Simulation summary

BaGa$_2$H$_2$ [P$\bar{3}$m1] by PBEsol -> ΔH$_f$ -0.51 eV/atom
C$_{15}$H$_{12}$BrFN$_2$O$_4$ [P1] by HSE06 -> calculated energy band gap 3.91 eV
AsP$_3$ [Pm] by r2SCAN+rVV10 shifted to the HSE06 gap -> long-wavelength index of refraction 3.51, electronic dielectric constant 12.3, n(589 nm) 3.68, optical birefringence (λ → ∞) 0.662, double refraction for 589 nm light 0.632, lowest photon energy with direct absorption coefficient α$_{dir}$ ≥ 1 μm⁻¹ 0.79 eV
cubic O$_3$Sc$_2$ [Ia$\bar{3}$], aluminum at an interstitial site ($\mathrm{Al_{i}}$) by r2SCAN with HSE06 band edges -> 0–0 transition energy for hole capture starting from charge state 0 4.56 eV, relaxation energy E$_{rel}$ (hole capture, initial charge 0) 0.89 eV, mean energy of the phonons coupled to hole capture by a centre of charge 0 63 meV, lower-bound Huang-Rhys factor for capture of a hole by the defect with charge 0 14.1, peak emission energy E$_{em}$ for hole capture at charge 0 (if radiative) 3.67 eV
Hg$_4$SeTe$_4$Zn [R3m], under uniaxial strain of -1% in the [0001] direction by GAM -> calculated energy band gap 0.00 eV
Rb4NaPu3O12 [Im-3m] by r2SCAN -> mean atomic volume 16.1 Å^3/atom
Mn$_5$PdPt$_4$ [Pmmm] by r2SCAN -> Mn 3d partial density of states at the Fermi level per eV per Mn atom 0.042, Pd 4d partial density of states at the Fermi level per eV per Pd atom 0.026, Pt 5d partial density of states at the Fermi level per eV per Pt atom 0.031
orthorhombic ZnSiN2 [Pna21], Si 2p3/2 core level by HSE06 -> binding energy below the valence band edge 98.69 eV
Ag$_3$InSe$_4$Ti [P$\bar{4}$3m] by r2SCAN+rVV10 -> dE_g/dP 16.6 meV/GPa, calculated slope of E$_g$ versus the natural logarithm of volume -0.61 eV, calculated direct-gap volume deformation potential a$_V$ 4.42 eV, inverse volume compressibility 36.8 GPa
Rb2AuSbBr6 [P1] by r2SCAN+rVV10 -> Rb 4p PDOS per atom integrated over occupied states 6.0, band center ε_4p − E$_{VBM}$ of occupied Rb states -10.24 eV, Au 5d PDOS per atom integrated over occupied states 9.7, band center ε_5d − E$_{VBM}$ of occupied Au states -2.45 eV, Sb 5s PDOS per atom integrated over occupied states 1.9, band center ε_5s − E$_{VBM}$ of occupied Sb states -7.76 eV
YbRhIn [Pnma] by r2SCAN -> spectral extent of optical hyperbolicity 0.00 eV, average interband ε₂ between 800 and 2500 nm 46
CaF$_4$La$_2$S$_2$ [I4/mmm], T/K = 600 by r2SCAN -> third-order force as a percentage of the second-order force for classical thermal displacements 22, percentage of the inverse lifetime of heat-carrying phonons due to four-phonon collisions 12, percent of lattice heat conduction due to interband phonon tunneling 20
Na2HgSiSe4 [I-42m] by HSE06 -> lowest q = 0 optical phonon frequency ν$_{opt}$ (minus sign if imaginary) 35.67 cm⁻¹
AsBePSi [Cc], T/K = 600 by r2SCAN -> wavenumber below which vibrational modes carry 50% of the heat current 80 cm⁻¹, wavenumber below which vibrational modes carry 90% of the heat current 150 cm⁻¹
Cl$_6$NpTl$_2$ [P2$_1$/c] by r2SCAN+U -> Tl 6s PDOS per atom integrated over occupied states 2.0, band center ε_6s − E$_{VBM}$ of occupied Tl states -2.81 eV, Tl 6p PDOS per atom integrated over occupied states 0.6, Np 6d PDOS per atom integrated over occupied states 2.1, Np 5f PDOS per atom integrated over occupied states 3.8, band center ε_5f − E$_{VBM}$ of occupied Np states -0.89 eV
NbSn2S3Se3 [R3] by TASK -> calculated energy band gap 0.00 eV
HfNiSi$_3$ [Cmmm], (100) surface, d$_{slab}$ = 7.7 Å by r2SCAN+rVV10+SOC -> workfunction 4.63 eV
GeS$_2$Sr [Pm] by r2SCAN -> mean on-site force constant Φ$_{ii}$ of Sr 80 N/m, mean on-site force constant Φ$_{ii}$ of Ge 117 N/m, mean on-site force constant Φ$_{ii}$ of S 94 N/m
MoN$_2$Ti [P4/mmm] by MACE-MPA-0 (machine-learned potential) (remark: without LO-TO splitting) -> highest optical phonon frequency at Γ 424 cm⁻¹
La$_2$O$_6$S [C2/c], nitrogen-on-oxygen substitution (NO), Wyckoff position 8f (0.09, 0.37, 0.79) by r2SCAN with HSE06 band edges -> number of unpaired spins in charge state +3 0.00, number of unpaired spins in charge state +2 1, number of unpaired spins in charge state +1 0.00, number of unpaired spins in charge state 0 1, number of unpaired spins in charge state -1 0.00
NiSb$_2$Sm [P4/nmm] by r2SCAN -> theoretical density 8.18 g/cm³
O$_3$SrTi [R$\bar{3}$c] by r2SCAN (remark: has imaginary modes; without LO-TO splitting) -> highest optical phonon frequency at Γ 836 cm⁻¹ [experimental value: O3SrTi (cubic perovskite, Pm-3m): highest zone-centre phonon = 546 cm⁻¹ (earlier experimental reports)]
Br$_6$Hg$_3$Se$_2$Zr [P2$_1$/c] by r2SCAN+rVV10 shifted to the HSE06 gap -> lowest photon energy with direct absorption coefficient α$_{dir}$ ≥ 1 μm⁻¹ 3.27 eV, calculated absorption onset relative to the band gap 0.23 eV, lowest photon energy with direct absorption coefficient α$_{dir}$ ≥ 10 μm⁻¹ 3.56 eV, α$_{dir}$(589 nm) 0.00 per μm, η$_{max}$ of an ideal 0.5 μm thick solar cell (direct transitions only) 2.2 %
GeLaRh$_2$ [Cmcm] by r2SCAN -> mean atoms-in-molecules (AIM) basin volume for La 21.0 Å³, mean atoms-in-molecules (AIM) basin volume for Rh 20.8 Å³, mean atoms-in-molecules (AIM) basin volume for Ge 15.7 Å³